First-principles data

r2SCAN+rVV10 run on CsWOF6 in Cm finished: formation energy per atom = -2.8 eV/atom
HSE06 run on wurtzite beryllium oxide in P63mc, v(O)-v(O) (remark: v_O–v_O(-4) may not be converged; shallow levels aren't counted) finished: lowest stable charge state q_min = -4 e
HSE06 run on Y2O2(O2) in C2/m finished: computed minimum direct band gap = 5.91 eV, computed band gap including spin-orbit coupling = 5.74 eV
PBEsol run on Mg14YSc in P4/mmm, neutral O(i) center, supercell of 64 atoms finished: electronic density of states near the Fermi level (within about 0.4 eV) = 0.512 states/eV per atom
r2SCAN+rVV10 run on KLiSe2 in I-42d finished: energy width ΔE of the hyperbolic window = 1.82 eV, average imaginary part of the interband relative permittivity (800–2500 nm) = 0.17
r²SCAN run on Sc3HfZn4 in P4/mmm finished: ρλ along the worst axis = 27.1 ×10⁻¹⁶ Ω m²
r2SCAN+rVV10 run on wurtzite-stannite Cu2HgSiSe4 (010) covered by face-centered cubic Au (111) (remark: this method failed a lab check: work of separation) finished: work of separation W_sep = 0.880 J m⁻²
BEEF-vdW run on Y-124 (Ba2YCu4O8) in Cmmm finished: C33 = 160 GPa, C44 = 8.4 GPa, C66 = 47.9 GPa
r²SCAN run on ScHf2TaCo8 in R3m finished: plasma frequency = 2.82 eV, rms Fermi velocity ⟨v_F²⟩^(1/2) = 2.86 ×10⁵ m/s, electrical resistivity times electron MFP = 19.4 ×10⁻¹⁶ Ω m², lowest free-carrier plasma energy = 2.65 eV, max. plasma freq. = 2.90 eV, resistivity–mean free path product along the best axis = 18.2 ×10⁻¹⁶ Ω m²
r²SCAN run on lead iron tantalate (Pb2FeTaO6) in I4/m (remark: not the ground state; doubtful) finished: electron band mass = 0.97 m0
r2SCAN+U run on Sr2CrO4 in Pnma finished: magnetization M = 0.3 μB per atom
r²SCAN run on La2CuZnAs2O2 in P-4m2, at 300 K (remark: metallic, and in good metals electrons carry most of the heat; the lattice part leaves out scattering by electrons, so may be too high) finished: lattice contribution to the thermal conductivity = 4.9 W m⁻¹ K⁻¹, kL (no isotope scattering) = 4.9 W m⁻¹ K⁻¹, lattice contribution to the thermal conductivity with 100 nm grains = 3.6 W m⁻¹ K⁻¹, thermal diffusivity α (lattice only) = 2.4 mm²/s, heat capacity at constant volume (Cv) = 2.03 MJ/(m³ K), heat-capacity-weighted anharmonic phonon linewidth as a percentage of frequency = 2.5
r2SCAN with HSE06 band edges run on olivine magnesium orthogermanate, Sb(Ge) center finished: (+1/0) CTL above the VBM = 3.54 eV, (+1/0) CTL below the CBM = 1.93 eV, (0/-1) CTL above the VBM = 4.36 eV, (0/-1) CTL below the CBM = 1.11 eV
r2SCAN+rVV10 run on Ru2TeSe3 in Pm finished: 4d orbital population per Ru atom (occupied states) = 7.0, occupied Ru 4d band centre relative to EF = -3.35 eV, 5s orbital population per Te atom (occupied states) = 1.8, occupied Te 5s band centre relative to EF = -12.07 eV, 5p orbital population per Te atom (occupied states) = 4.0, occupied Te 5p band centre relative to EF = -3.78 eV
r²SCAN run on V3PtN in Pm-3m finished: average C_abs/V of a small sphere in water (λ = 400–700 nm) = 12.3 μm² per μm³
HSE06 run on PtTh2N2 in P-3m1 finished: computed energy band gap = 0.9 eV
r2SCAN+rVV10 run on AgZnInSe3 in C2221 finished: volume per atom = 26 A^3/atom
r²SCAN run on CsGaP in C2/m finished: volume per atom = 30 A^3/atom
r2SCAN+rVV10 run on NaBi2USe6 in R3 finished: electron band mass = 6.50 m0
r²SCAN run on ferroelectric barium aluminate finished: volume per atom = 15 A^3/atom [expt.: volume 14.95 Å³/atom (diffraction)]
sX-LDA run on CsAcSSe(11-20) slab in R3m, 4.5 Å thick finished: surface electron affinity χ = 2.4 eV
r²SCAN run on ScZrRuGa in P4mm finished: bulk modulus B = 128 GPa
r²SCAN run on Ti4Ni3Zn2 in C2/m finished: Ti 3d PDOS at EF (states/eV/Ti atom) = 1.06, Ni 3d PDOS at EF (states/eV/Ni atom) = 0.53, Zn 3d PDOS at EF (states/eV/Zn atom) = 0.019
r2SCAN+rVV10 run on Cs3Be2Cl8 in R-3m finished: computed energy band gap = 0.0 eV
r2SCAN+U run on MgMnAs2O7 in P21/c finished: electric field gradient (EFG) Vzz at magnesium nuclei = 0.63 ×10²¹ V/m², η of the EFG at Mg = 0.97, magnitude of the Mg quadrupole coupling constant = 3.04 MHz, highest zero-field quadrupole resonance frequency of the Mg nuclei = 0.808 MHz, electric field gradient (EFG) Vzz at manganese nuclei = 5.94 ×10²¹ V/m², η of the EFG at Mn = 0.10
r²SCAN run on Ca3MgIn in Cmcm, (010) surface, ending in 2 Ca over MgIn finished: surface energy per unit area = 0.5 J m⁻²
r2SCAN+rVV10 run on Cs3CeHo2Te6 in C2/m, neutral Te vacancy, site 4i at 0.22 0 0.69, Te-rich finished: energy of formation with atoms fixed at their unrelaxed positions = 4.55 eV
r²SCAN run on CuAlHfS4 in Imma finished: electric field gradient (EFG) Vzz at copper nuclei = -2.10 ×10²¹ V/m², η of the EFG at Cu = 0.80, magnitude of the Cu quadrupole coupling constant = 11.1 MHz, highest zero-field quadrupole resonance frequency of the Cu nuclei = 6.14 MHz, electric field gradient (EFG) Vzz at aluminum nuclei = 1.32 ×10²¹ V/m², η of the EFG at Al = 0.30
r2SCAN+rVV10 run on C10H10Cl2CuN2 in P21/c finished: 2p orbital population per C atom (occupied states) = 2.9, normalized first moment of the occupied C 2p projected density of states about the VBM = -5.47 eV, 3p orbital population per Cl atom (occupied states) = 5.6, normalized first moment of the occupied Cl 3p projected density of states about the VBM = -1.81 eV
r²SCAN run on YPtCuGe2 in I-4m2 finished: Y 4d PDOS at EF (states/eV/Y atom) = 0.50, Pt 5d PDOS at EF (states/eV/Pt atom) = 0.26, Cu 3d PDOS at EF (states/eV/Cu atom) = 0.13, Ge 4s PDOS at EF (states/eV/Ge atom) = 0.040, Ge 4p PDOS at EF (states/eV/Ge atom) = 0.26
r²SCAN run on CaIrZnAl in Amm2 finished: bare conduction-electron plasma energy Ep = 3.71 eV, smallest eigenvalue of the unscreened plasma frequency tensor = 2.00 eV, energy of the lowest plasmon mode = 14.24 eV, plasmonic quality factor −ε1/ε2 at 633 nm = 0.39, αs (opaque sample) = 39 %, daylight transmittance of a 10 nm film = 29 %
r²SCAN run on Ba2YIn2O3 in P4/nmm finished: bulk modulus B = 57 GPa